First-principles data

Q: What does B3LYP give for rock-salt CsF (Fm-3m) (remark: of the electrons alone, at long wavelengths)?
A: The refractive index is 1.47 and the birefringence is 0.000.
Experimentally, it has a refractive index of 1.478 (at 589.3 nm, immersion method).

Task: estimate the HSE06, on the structure from r²SCAN+U, of the electrons alone, at long wavelengths result for Co1 Ge1 Nb2 O8 (C2/m).
Answer: refractive index 2.224 and birefringence 0.287